CoNi [P4/nmm], m/n superlattice, m = 2, n = 2; DFT (LDA); atomic volume 10.0 Å³ per atom
Ga$_4$HgP$_4$Se [R3m]; DFT-r2SCAN; atomic volume 21.7 Å³ per atom
PbS$_2$Sn [Pmc2$_1$]; rev-vdW-DF2; atomic volume 26.8 Å³ per atom
CO$_3$Sr [R3m]; MS0; atomic volume 13.1 Å³ per atom [measured: CO3Sr (Pnma): volume = 12.76 Å³/atom (diffraction)]